HSE06 run on K4CeAc3S8 (#166) finished: calculated band gap = 3.30 eV
r2SCAN run on PdPt3Zn4 (#139) finished: volume = 14.1 Å³ per atom
r2SCAN run on LaPd2AsP (#129) finished: field gradient Vzz (La) = 0.35 ×10²¹ V/m², field gradient's asymmetry (La) = 0.00, quadrupole coupling size (La) = 1.77 MHz, highest NQR line (La) = 0.379 MHz, field gradient Vzz (As) = -11.6 ×10²¹ V/m², field gradient's asymmetry (As) = 0.00
r2SCAN run on EuCuTeO6 (#163), temp. 600 K finished: lattice thermal conductivity = 4.6 W/(m K), isotopically pure lattice thermal conductivity = 4.6 W/(m K), lattice thermal conductivity in 100 nm grains = 3.6 W/(m K), lattice thermal diffusivity = 1.5 mm²/s, isochoric heat capacity = 3.04 MJ/(m³ K), heat capacity weighted anharmonic linewidth percent of frequency = 2.2
r2SCAN+SOC run on A15 Ta3Au, (001) in-plane biaxial strain of +0.5% finished: volume = 17.8 Å³ per atom; vs lab value: unstrained Ta3Au (Pm-3n): volume = 17.78 Å³/atom (diffraction)
PBEsol run on Ti4SiC2N3 (#160) finished: reflectance at 589 nm = 32.91 %, refractive index at 589 nm = 2.256, extinction coefficient at 589 nm = 1.688, refractive index at 193 nm = 2.329, extinction coefficient at 193 nm = 1.879
HSE06+SOC run on Hf2TiNi4Sb4 (#121) finished: undoped Seebeck coefficient (a, 600 K) = 264 μV/K, undoped Seebeck coefficient (a, 900 K) = 125 μV/K, undoped Seebeck coefficient (c, 600 K) = -703 μV/K, undoped Seebeck coefficient (c, 900 K) = -404 μV/K
r2SCAN run on Pd2As (P-62m) (remark: metallic, and in good metals electrons carry most of the heat) finished: bulk over shear modulus = 10.2, longitudinal sound speed = 4.12 km/s, transverse sound speed = 1.21 km/s, mean sound speed = 1.38 km/s, Debye temperature = 164 K, minimum lattice thermal conductivity = 0.58 W/(m K)
r2SCAN+U run on neptunite (KNa2LiFe2Ti2Si8O24) finished: Curie temperature = 0.67 K, mean field temperature = 1.2 K, Curie Weiss temperature = 1.1 K, magnon bandwidth = 0.28 meV, spin wave stiffness = 0.61 meV Å², exchange stiffness = 0.00 pJ/m
r2SCAN run on M'-HoTaO4, temp. 600 K finished: lattice thermal conductivity within one 100 nm grain (a) = 3.2 W/(m K), lattice thermal conductivity within one 100 nm grain (b) = 2.3 W/(m K), lattice thermal conductivity within one 100 nm grain (c) = 3.2 W/(m K)
r2SCAN+rVV10 with HSE06 band edges run on Y2C(0001) contact to BaAgSb(0001) (remark: this method failed a lab check: a barrier's change between two metals on one substrate) finished: electron barrier = 0.779 eV, hole barrier = -0.424 eV
PET-OMat, harmonic, on a structure that the potential relaxed and DFT didn't run on Sc5MgSi (#11) finished: lowest optical phonon at Γ (negative if imaginary) by a learned potential = 33 cm⁻¹, highest phonon at Γ without the LO shift by a learned potential = 296 cm⁻¹, lowest phonon among the waves that double the cell (negative if imaginary) by a learned potential = -30 cm⁻¹, most imaginary phonon (negative, or 0 if there is none) by a learned potential = -30 cm⁻¹, top of the phonon spectrum by a learned potential = 316 cm⁻¹
r2SCAN+rVV10 run on Cs2RbAgCl5 (#36) finished: electrons per atom (filled shells, Cl 3p) = 5.7, band centre from the Fermi level (filled shells, Cl 3p) = -1.77 eV
r2SCAN run on Sr2Au4Sn3Ge (#115) finished: interband ε2 (3 eV) = 11, interband ε2 (5 eV) = 5.9
PBEsol run on CdGaAlSSe3 (P1), -2% biaxial strain in the (001) plane (remark: without LO-TO splitting) finished: highest zone-center phonon = 418 cm⁻¹
r2SCAN run on Rh2ZnAl8 (#12) finished: interband ε2 (3 eV) = 23, interband ε2 (5 eV) = 8.5
r2SCAN with HSE06 band edges run on CdZnGe2P4 (#82), Sb_Ge, defect at 2d (0, 0.5, 0.75), synthesis conditions under which it forms most readily finished: formation energy with Fermi level in mid gap = 1.20 eV
r2SCAN run on CaLa2Ni2 (#127) finished: interband ε2 (0.5 eV) = 65, interband ε2 (0.75 eV) = 52, interband ε2 (1 eV) = 36, interband ε2 (1.25 eV) = 29, interband ε2 (1.5 eV) = 23, interband ε2 (2 eV) = 21
r2SCAN+rVV10 run on RbAgTe (#194), temp. 300 K finished: frequency below which heat is carried (50%) = 34 cm-1, frequency below which heat is carried (90%) = 68 cm-1
r2SCAN run on TbCoSn2 (P21/m) finished: density = 8.56 g/cm³, energy above competing phases = 90 meV/atom, states at Fermi level = 0.29 per eV per atom
r2SCAN+rVV10 run on Cu2MnAlTe4 (#121) finished: rms displacement at 298 K (Te, c) = 0.117 Å, rms displacement at 298 K (Te, perpendicular to c) = 0.119 Å
r2SCAN run on MgZn2-type BaMg2 finished: electron phonon coupling lambda = 0.41, three lowest branches share of lambda = 21 %, superconducting temperature = 0.21 K, superconducting temperature anisotropic = 0.23 K, superconducting temperature by McMillan's formula = 0.26 K, superconducting temperature by Allen and Dynes formula = 0.26 K
r2SCAN+rVV10 shifted to the HSE06 gap run on SnSiSe4 (#112) finished: refractive index at 589 nm (across c) = 2.96, refractive index at 589 nm (along c) = 2.78
r2SCAN run on VAu5 (#10) finished: magnetic moment = 0.00 μB per atom
HSE06+SOC run on Ga0.9375In0.0625N–Al0.625In0.375N heterointerface grown on Al0.625In0.375N(0001) finished: calculated first layer's gap = 2.731 eV, calculated second layer's gap = 2.849 eV
r2SCAN run on Mg2Zn2SiN4 (#185) finished: formation energy = -0.75 eV per atom
HSE06 run on Ni2B (#189) finished: calculated band gap = 0.00 eV; vs lab value: Ni2B (I4/mcm): band gap = 0 eV (metallic, no gap)
r2SCAN run on Ba2LaAg5S6(10-1) (#12), Ag termination above AgS, from the bulk band edges finished: surface ionization energy = 4.84 eV
DD-RSH-CAM run on bixbyite In2O3 (#206), Mo_In, 24d site (0.28, 0, 0.25) (remark: further charges may be stable) finished: emission width at 300 K (hole capture at charge +2) = 0.68 eV
r2SCAN+rVV10 run on Ni2Ta9S6 (#189) finished: magnetic moment = 0.00 μB per atom
r2SCAN run on BaSb2Xe5F22(010) (#69), F termination above 4 F, from the bulk band edges finished: surface electron affinity = 6.29 eV
r2SCAN run on RbPuO4 (P21/c) finished: volume = 17.0 Å³ per atom